How well do first-principles methods describe orthorhombic As?

Highest zone-center phonon (calculated without LO-TO splitting): experiment: 258 cm⁻¹ (orthorhombic, black phosphorus type, Raman spectroscopy); 257.9 cm⁻¹ (orthorhombic black-phosphorus type, polarised Raman spectroscopy) | calculated: r2SCAN+rVV10 269 cm⁻¹; DFT-LDA 250.4 cm⁻¹; PBE+D3(BJ) 251.6 cm⁻¹; vdW-DF-cx 247 cm⁻¹
Band gap: experiment: 0.3 eV (orthorhombic, approximate, electrical gap, conductivity vs temperature); 0.29 eV (quoted from a scanning tunnelling study) | calculated: vdW-DF2 0.33 eV; DFT (PBEsol) 0.00 eV; PBEsol+D3(BJ) 0.00 eV; HSEsol 0.00 eV; LAK 0.00 eV; r2SCAN+D3(BJ) 0.00 eV; r2SCAN meta-GGA 0.00 eV; HSE06 hybrid DFT 0.00 eV; HSE06+D3(BJ) 0.30 eV; rVV10 0.00 eV; PBE+D3(BJ) 0.00 eV; PBE+D3 0.00 eV; DFT (PBE) 0.00 eV; DFT-LDA 0.00 eV
Density: experiment: 5.577 g/cm³ (arsenolamprite, calculated from X-ray cell) | calculated: r2SCAN+D3(BJ) 5.331 g/cm³; r2SCAN+D4 5.25 g/cm³; DFT (PBE) 5.01 g/cm³; r2SCAN+rVV10 5.28 g/cm³; r2SCAN meta-GGA 5.05 g/cm³; PBE+D3(BJ) 5.726 g/cm³
Volume: experiment: 22.43 Å³/atom (diffraction); 22.13 Å³/atom (diffraction) | calculated: PBE+D3(BJ) 21.73 Å³/atom; r2SCAN meta-GGA 24.66 Å³/atom; r2SCAN+rVV10 23.54 Å³/atom; r2SCAN+D3(BJ) 23.34 Å³/atom; vdW-DF-cx 23.44 Å³/atom; rVV10 24.69 Å³/atom; optB86b-vdW 22.95 Å³/atom; r2SCAN+D4 23.68 Å³/atom; DFT-LDA 21.16 Å³/atom; PBE+D3 23.43 Å³/atom; PBEsol+D3(BJ) 20.15 Å³/atom; DFT (PBE) 24.84 Å³/atom; rev-vdW-DF2 22.93 Å³/atom; vdW-DF2 28.07 Å³/atom